DFT results

When Sc2MgIr4In intermetallic [P4/mmm] is calculated with DFT (r2SCAN), the plasma frequency is 5.3 eV, the Fermi velocity vF (rms) is 0.74 ×10⁶ m/s, the Allen–Dynes logarithmically averaged phonon energy is 16 meV, the ħω̄_2 is 21 meV, the EPC constant λ × second moment of the phonon energy ⟨ω²⟩ is 59 meV² and the median phonon energy weighted by α²F(ω)/ω is 14 meV.
We ran HSE06 + SOC on electrons in TiO(SO4) [Pnma] and found that its maximum power factor per unit relaxation time (PF/τ) at 300 K is 29 ×10¹⁰ W/(m K² s), its maximum power factor per unit relaxation time (PF/τ) at 600 K is 42 ×10¹⁰ W/(m K² s) and its maximum power factor per unit relaxation time (PF/τ) at 900 K is 47 ×10¹⁰ W/(m K² s).
When GdH2NO5 [P2_1] (at the r2SCAN+rVV10 geometry) is calculated with PBE0, the calculated bandgap is 6.35 eV.
When Si2GeO6 [Cm] is calculated with DFT (r2SCAN), the calculated bandgap is 5.02 eV.
When TaFe2P2 [P-3m1] is calculated with optPBE-vdW, the DOS within ~0.2 eV of EF is 1.021 states/eV per atom.
We ran DFT (r2SCAN) on YAg6Al2 intermetallic [P4/mmm] and found that its reflectance dip wavelength is 400 nm and its R_min at the reflectivity dip is 41 %.
We ran r2SCAN+rVV10 on KCeSiS4 [P21/m] and found that its energy above the hull (EAH) is 0.0 meV atom⁻¹, its E_coh per atom is 4.85 eV/atom and its calculated density is 3.19 g/cm^3. Experiment gives KCeSiS4 (monoclinic, P21) a density of 3.176 g/cm³ (single crystal, from X-ray cell).
When hexagonal rhenium diboride is calculated with r2SCAN+D4, the elastic stiffness c33 is 1093 GPa, the elastic stiffness c44 is 283 GPa and the elastic stiffness c66 is 261 GPa. Experiment gives it a C33 of 1023 GPa (hexagonal ReB2 type, 295 K, resonant ultrasound spectroscopy), a C44 of 269 GPa (hexagonal ReB2 type, 295 K, resonant ultrasound spectroscopy) and a C66 of 241 GPa (hexagonal ReB2 type, 295 K, resonant ultrasound spectroscopy).
When Ce4Pd10In21 intermetallic [C2/m] is calculated with DFT (r2SCAN), the heat of formation is -0.62 eV/atom.
When C6H16Cl2N2O3 [P2_1] is calculated with r2SCAN+rVV10, the elastic constant C46 is -0.7 GPa.
We ran r2SCAN+rVV10 on lead oxalate [C2/c] and found that its heat of formation is -1.32 eV/atom. In experiments on PbC2O4 (P-1), the formation enthalpy is -851.4 kJ/mol, or -1.261 eV/atom (298 K).
We ran r2SCAN+rVV10 on PbPaCl6 [C2/m] and found that its in-plane effective electron mass m*e,∥ is 1.2 mₑ, its density of states effective mass for electrons is 3.4 mₑ, its effective DOS Nc (T = 300 K) is 1.5e+20 cm⁻³, its energy of the next same-spin conduction band above the lowest conduction band is 0.15 eV, its energy of the opposite-spin conduction band minimum above the CBM is 0.39 eV and its effective hole mass for density of states calculations is 23 mₑ.
When S_i in olivine-type Mg2S4Si [Pnma] is calculated with r2SCAN with HSE06 band edges, the ZPL (h⁺ capture at q = -2) is 2.76 eV, the Franck–Condon relaxation energy on hole trapping by the -2 charge state is 0.88 eV, the PL peak position for radiative hole capture by the -2 charge state is 1.88 eV and the PL FWHM (300 K, hole capture, initial charge -2) is 0.53 eV.
We ran DFT (r2SCAN) on copper(I) oxide [Fd-3m] and found that its total magnetic moment per atom is 0.00 μB/atom.
When Pb3V2O8 [R-3m] is calculated with DFT (r2SCAN) (remark: has imaginary modes; without LO-TO splitting), the maximum zone-center phonon frequency (no LO-TO splitting) is 875 cm^-1.
When SrTeSe2 [Pmn21] is calculated with hybrid DFT (HSE06), the optical permittivity ε_opt is 8.86, the index of refraction (n) is 2.98, the birefringence δ is 1.220, the R (below Eg) is 0.247 and the high-frequency polarizability α∞ is 21.7 Å³ per formula unit.
We ran hybrid DFT (HSE06) on SrCa3S4 (strontium calcium sulfide) [P4/mmm] and found that its calculated min. direct gap is 3.430 eV.
When Li_Cd in CdO6Rb2Se2 [R-3m] is calculated with r2SCAN with HSE06 band edges (remark: further charges may be stable), the ZPL (e⁻ capture at q = 0) is 4.28 eV, the Franck-Condon shift dFC for capture of an electron by a center of charge 0 is 1.26 eV, the ⟨ħω⟩ (e⁻ capture, initial q = 0) is 52 meV, the Huang–Rhys factor S (lower bound, electron capture, q = 0) is 24.3, the classical barrier height Eb for radiationless electron capture at defect charge 0 is 1.81 eV and the luminescence band maximum for radiative capture of an electron by the defect with charge 0 is 3.02 eV.
We ran DFT (r2SCAN) on Cu4AgZn2 intermetallic [Immm] and found that its width of the hyperbolic region is 0.00 eV and its mean imaginary part of the interband dielectric function from 800 to 2500 nm is 33.
We ran DFT (r2SCAN) on SrAuGe3 (strontium gold germanide) [I4mm] and found that its density of states at the Fermi energy including spin-orbit interaction is 0.25 per eV per atom.
We ran DFT-PBEsol on Zn3CdS4 (zinc cadmium sulfide) [P6_3mc] and found that its cell volume per atom is 20.5 Å³ per atom.
We ran DFT (r2SCAN) on Pd8Au2Te (palladium gold telluride) [Immm] and found that its mean imaginary part of the interband dielectric function from 800 to 2500 nm is 46.
When AmCu2O10P2 [C2/m] is calculated with DFT (r2SCAN), the energy above the hull (EAH) is 32 meV atom⁻¹, the E_coh per atom is 4.96 eV/atom, the calculated density is 5.02 g/cm^3 and the formation energy per atom including spin-orbit coupling is -1.985 eV/atom.
We ran r2SCAN+rVV10 on Br6PSc4 [Pbam] and found that its Sc 3d projected DOS at the Fermi level (states/eV per Sc atom) is 0.57, its P 3p projected DOS at the Fermi level (states/eV per P atom) is 0.017 and its Br 4p projected DOS at the Fermi level (states/eV per Br atom) is 0.024.
We ran r2SCAN+U on MoO7P2 [P2_1] and found that its energy above the hull (EAH) is 0.0 meV atom⁻¹ and its calculated density is 3.25 g/cm^3.
When potassium tetrachloropalladate [P4/mmm] is calculated with r2SCAN+rVV10, the average second-order on-site IFC of K atoms is 33 N/m, the average second-order on-site IFC of Pd atoms is 227 N/m and the average second-order on-site IFC of Cl atoms is 80 N/m.
We ran DFT (r2SCAN) on InLaO6Te [P312] and found that its energy offset between the first and second valence bands is 0.00 eV.
We ran optB88-vdW on Pt5Ge (platinum germanide) [C2/m] (remark: doubtful: it includes the strain energy of another functional's geometry) and found that its heat of formation is -0.09 eV/atom.
We ran r2SCAN shifted to the HSE06 gap on K3O8Rb [I4/mmm] and found that its calculated E_onset − Eg is 0.33 eV, its lowest photon energy with direct absorption coefficient α_dir ≥ 10 μm⁻¹ is 2.68 eV, its optical absorption coefficient for vertical transitions at a wavelength of 589 nm is 0.00 per μm and its ideal solar cell efficiency η (thickness L = 0.5 μm, direct absorption) is 10.3 %.
We ran r2SCAN+rVV10 on cubic Lu2O3 (100) with a cubic PbTe (100) overlayer and found that its interface separation energy is 1.05 J m⁻², its shortest distance across the interface is 2.19 Å and its interface dipole is 1.66 eV.
When BeZn2CdTe4 (beryllium zinc cadmium telluride) [P-42m] is calculated with r2SCAN+SOC, the heat of formation is -0.50 eV/atom.
When O5SiSn3 [P-6] is calculated with r2SCAN+rVV10, the cell volume per atom is 16.6 Å³ per atom.